* NaTiO(BO3) (P-6c2): r2SCAN atomic volume 11 Å3/atom
* Tl2MoCl6 (I4/mmm): r2SCAN+rVV10 atomic volume 26 Å3/atom
* ZrWC2 (P-6m2): PET-OMat-S (machine-learned potential) atomic volume 11 Å3/atom
* RbCuH2 (C2/c): r2SCAN atomic volume 17 Å3/atom
* CuTe (P6_3/mmc): r2SCAN atomic volume 20 Å3/atom; vs observed: CuTe (Pmmn): volume = 21.37 Å³/atom (diffraction)
* Y2C (R-3m), at 6 GPa: PW91 atomic volume 21 Å3/atom; vs observed: Y2C (R-3m) at ambient pressure: volume = 22.71 Å³/atom (diffraction)
* CsRbPb2F6 (Pmc2_1): r2SCAN atomic volume 21 Å3/atom
* OsO2F (C2/c): r2SCAN+rVV10 atomic volume 13 Å3/atom